crystal	symmetry	case	expt.	method	remark	result
ordered HfS1.5Se0.5	P3m1	point defect As(S) (site 1 of 6), 4.17% As	-	optB86b-vdW	doubtful: the moment doesn't fit the electron count, so bands are partly filled on this k-mesh	net spin magnetization integrated over the cell 0.555 Bohr magnetons; highest spin moment of any atom 0.102 Bohr magnetons
Co2Ag3Al3	P4/mmm	at 10 GPa	-	WC	-	magnetic moment 0.1 μB per atom
ordered BeTe0.75Se0.25	P-4m2	point defect V(Be), site 2g at 0 0.5 0.61	-	r²SCAN with HSE06 band edges	further charges may be stable	double acceptor level (-/2-) above E_v 1.00 eV; double acceptor level (-/2-) below E_c 1.63 eV
CrGe	Amm2	-	-	r2SCAN	-	density of states at the Fermi level 0.55 per eV per atom
ZnLa2O4	C2/m	free carriers (electrons)	-	r²SCAN with spin–orbit coupling	-	Seebeck coefficient α for a doping density of 1e+18/cm³ at 600 K -513 uV/K; Seebeck coefficient α for a doping density of 1e+19/cm³ at 600 K -317 uV/K; Seebeck coefficient α for a doping density of 1e+20/cm³ at 600 K -139 uV/K
Pt6NbTi	P4/mmm	-	-	PET-MAD-S 1.6 (machine-learned potential)	-	minimum optical phonon frequency ω_min at the Γ point (imaginary modes negative) 78.50 1/cm
amorphous Ti33.33O66.67	-	point defect Cu(Ti), mean over sites	-	HSE06	this method missed its lab check; a learned potential made the glass	E_t − E_V, vertical transition 0 → -1 4.08 eV; E_t − E_V, vertical transition -1 → -2 2.41 eV; vertical transition level (-1 → -2), depth below the conduction band minimum 1.83 eV; E_t − E_V, vertical transition -2 → -1 0.30 eV; vertical transition level (-2 → -1), depth below the conduction band minimum 3.94 eV
Bi5InCd2	Cm	-	-	r²SCAN+rVV10	-	density of states at the Fermi energy including spin-orbit interaction 0.41 per eV per atom
RhMgSr2O6	I4/m	-	-	r2SCAN	-	nearest-neighbour bond length d(Rh–O) 1.91 Å; nearest-neighbour bond length d(Mg–O) 2.03 Å; nearest-neighbour bond length d(Sr–O) 2.61 Å
Ag2SrS2	P-3m1	-	-	PET-OMAD-S (machine-learned potential)	-	G_Hill 24.60 GPa; Hill Young's modulus E_H 65.33 GPa; elastic stiffness c11 103.7 GPa; elastic stiffness c12 48.60 GPa; elastic stiffness c13 43.26 GPa; elastic stiffness c33 92.99 GPa
InTi2	I4/mmm	-	-	r2SCAN	-	volume per atom 19 Å3/atom
SnHgBaS4	Pnn2	-	SnHgBaS4 (Ama2): band gap 2.77 eV (powder); SnHgBaS4 (β, orthorhombic): band gap 2.77 eV	HSE06	-	calculated smallest valence-to-conduction band separation at the same k-point 2.98 eV; calculated band gap in the presence of spin-orbit coupling 2.96 eV; calculated E_g^dir (with SOC) 2.96 eV